Computed values

Compound  Space group  Case  Theory  Remark  Result  measured
silver magnesium indium selenide (AgMg$_{2}$InSe$_{4}$)  Cm, no. 8  -  r²SCAN+rVV10 and r²SCAN  -  Fröhlich coupling constant α for electrons 0.536; electron polaron binding energy 14 meV; electron polaron mass 0.16 m_0; mean longitudinal optical phonon energy 26 meV  -
gallium ruthenium oxide (GaRuO$_{4}$)  P2$_{1}$/c, no. 14  -  r²SCAN+rVV10  -  net spin moment 0.00 μ_B/atom  -
half-Heusler MnIrSb  -  -  DFT-r2SCAN  -  lightness in the CIE L*a*b* color space 69; CIELAB a* 4; yellowness (b*) -8; chroma in the CIE L*a*b* colour space 9  -
Pd$_{2}$OF$_{2}$  I4$_{1}$/amd, no. 141  -  DFT-r2SCAN  -  volume per atom 18.8 A^3/atom  -
Ag$_{3}$Fe(AsO$_{4}$)$_{2}$  C2/m, no. 12  -  r²SCAN+U  -  ρ 6.08 g/cm^3  -
Ba2MgSi2O7  P-421m  -  DFT-r2SCAN  -  phonon cut-off frequency ν$_{max}$ 1054 cm⁻¹; highest long-wavelength LO phonon frequency ω$_{LO}$ 1054 cm⁻¹; phonon band center 416 cm⁻¹; first-moment Debye temperature 798 K; width of the largest phonon bandgap 172 cm⁻¹; zero-point energy 77.4 meV/atom  -
SrCu2F8  I-4  -  DFT-r2SCAN  -  E(VB) − E(VB−1) 0.00 eV  -
potassium protactinium phosphide (KPaP$_{2}$)  R$\bar{3}$m, no. 166  -  r²SCAN+rVV10  -  K 3p electron count per atom (filled states) 6.0; mean energy of the filled potassium 3p states measured from the valence band edge -13.41 eV; Pa 6d electron count per atom (filled states) 2.9; Pa 5f electron count per atom (filled states) 1.6; mean energy of the filled protactinium 5f states measured from the valence band edge -0.54 eV; P 3p electron count per atom (filled states) 3.7  -
Sc–O-terminated diamond(001) interface  -  -  DFT-r2SCAN  -  γ$_{int}$ -7.21 J m-2  -
MgBeF4  I41/a  -  DFT-HSE06  -  net spin moment 0.00 μ_B/atom  -
Ba3GdIrO6  R-3c  -  DFT-r2SCAN  -  calculated electronic band gap 2.25 eV  -
SmBi$_{2}$O$_{4}$I  P4/mmm, no. 123  -  DFT-r2SCAN  -  ion-clamped dielectric constant 6.01; lattice contribution to the permittivity ε$_{latt}$ 21.7; refractive index n 2.45; refractive index anisotropy (Δn) 0.208; reflectance R (hν < E$_{g}$) 0.177; α$_{e}$ 22.7 Å³ per formula unit  -
ordered ZnSnAs$_{0.5}$P$_{1.5}$  C2, no. 5  -  DFT-r2SCAN  -  ρ 4.79 g/cm^3; ΔE vs. competing phases 3 meV/atom; cohesive energy (E$_{coh}$) 3.08 eV atom⁻¹  -
C$_{4}$H$_{7}$NO$_{4}$  P2$_{1}$, no. 4  -  r²SCAN+rVV10  -  volume per atom 7.9 A^3/atom  volume 8.23 Å³/atom (100 K, diffraction)
Co-Sn compound CoSn$_{2}$  I4/mcm, no. 140  ε_[100] = +1.2%, uniaxial  PET-OMat-S (machine-learned potential)  -  lowest zone-centre optic mode frequency (negative when imaginary) 95.68 cm⁻¹  -
potassium calcium magnesium hydride (K$_{3}$CaMg$_{2}$H$_{9}$)  P$\bar{3}$m1, no. 164  -  DFT-r2SCAN  -  abs(C$_{Q}$) for Mg 0.359 MHz; highest-frequency Mg NQR line 0.108 MHz  -
yttrium scandium bismuth phosphide (Y$_{2}$Sc$_{2}$BiP)  I4mm, no. 107  -  DFT-r2SCAN  metallic, and in good metals electrons carry most of the heat  K/G 1.58; compressional wave velocity 4.87 km/s; transverse sound velocity 2.85 km/s; average sound velocity 3.16 km/s; Debye characteristic temperature 326 K; minimum lattice thermal conductivity κ$_{min}$ 0.71 W m-1 K-1  -
C$_{12}$H$_{4}$F$_{4}$Cl$_{2}$Se$_{2}$  P$\bar{1}$, no. 2  -  HSE06+D3  -  calculated electronic band gap 2.64 eV  -
Sb2S3  C2/m  S on Sb's site, site 4i at 0.13 0 0.49, in the growth that favours it most  r²SCAN+rVV10 with HSE06 band edges  -  formation energy at the VBM for charge state +1 0.90 eV; formation energy at the VBM for charge state 0 1.72 eV; formation energy at the VBM for charge state -1 2.12 eV  -
zinc gallium telluride (ZnGa$_{2}$Te$_{4}$)  P$\bar{4}$2m, no. 111  -  r²SCAN+rVV10  -  E(VB) − E(VB−1) 0.00 eV  -
trigonal Sb$_{2}$Te(0001)/monoclinic In$_{6}$S$_{7}$(100) stack  -  -  r²SCAN+rVV10  this method failed a lab check: work of separation  work of separation 0.266 J m-2  -
ordered Mg$_{0.5}$Hg$_{0.5}$Te  P3m1, no. 156  -  r²SCAN+rVV10  -  hole effective mass in the ab plane 1.4 m_0; m$_{h}$* along c 1.1 m_0  -
magnesium beryllium telluride (MgBe$_{2}$Te$_{3}$)  Cc, no. 9  (010) face, thickness t = 18.9 Å  mBEEF  -  E$_{vac}$ − E$_{CBM}$ 3.13 eV  -
Ba-Ir-Pd-Ga compound BaIrPdGa$_{2}$  P4/nmm, no. 129  -  DFT-r2SCAN  -  σ$_{abs}$/V for a small spherical nanoparticle in water at λ = 400–700 nm 20 μm²/μm³; σ$_{abs}$/V for a small spherical nanoparticle in water at λ = 700–1350 nm 6.0 μm²/μm³  -
Ra-Zn-Bi compound Ra$_{2}$ZnBi$_{2}$  Ibam, no. 72  -  r²SCAN shifted to the HSE06 gap+SOC  -  calculated onset energy in excess of the band gap E$_{g}$ 0.07 eV; absorption threshold for vertical transitions at α = 10 μm⁻¹ 1.09 eV; optical absorption coefficient for vertical transitions at a wavelength of 589 nm 36 per μm; theoretical maximum power conversion efficiency of a 0.5 μm thick solar cell from direct absorption 1.2 %  -
Ti-Rh-Pd-In compound TiRhPdIn  F$\bar{4}$3m, no. 216  -  DFT-r2SCAN  -  λ at the reflectance dip 520 nm; reflectance at the local minimum of the reflection spectrum 42 %  -
Fe2Co2Al  R-3m  -  r²SCAN+SOC  -  MAE per unit volume 0.68 MJ/m³; magneto-crystalline anisotropy energy E$_{MCA}$ 0.061 meV per magnetic atom; magnetic anisotropy field H$_{K}$ 1.0 T; magnetic hardness parameter 0.54; theoretical (BH)_max 573 kJ/m³; μ₀M_spin 1.70 T  -
Rb2K2HgAs2  R-3m  -  r²SCAN+rVV10 shifted to the HSE06 gap  -  n$_{o}$(589 nm) 2.48; refractive index at 589 nm for light polarized along c 3.75  -
AmOBr  P4/nmm  -  r²SCAN+rVV10  -  average on-site force constant of Am 170 N/m; average on-site force constant of O 134 N/m; average on-site force constant of Br 54 N/m  -
La12Co5In  Immm  -  DFT-r2SCAN  -  electric field gradient (EFG) V$_{zz}$ at indium nuclei 1.49 ×10²¹ V/m²; quadrupole asymmetry parameter for indium 0.39; abs(C$_{Q}$) for In 27.8 MHz; highest-frequency In NQR line 4.57 MHz  -
francium mercury palladium chloride (Fr$_{2}$HgPdCl$_{6}$)  I4/mmm, no. 139  -  r²SCAN+rVV10  -  electric field gradient (EFG) V$_{zz}$ at francium nuclei -1.59 ×10²¹ V/m²; quadrupole asymmetry parameter for francium 0.00  -
Sr3La3Au4  Amm2  -  DFT-r2SCAN  -  lightness in the CIE L*a*b* color space 84; CIELAB a* -4; yellowness (b*) 10; chroma in the CIE L*a*b* colour space 11  -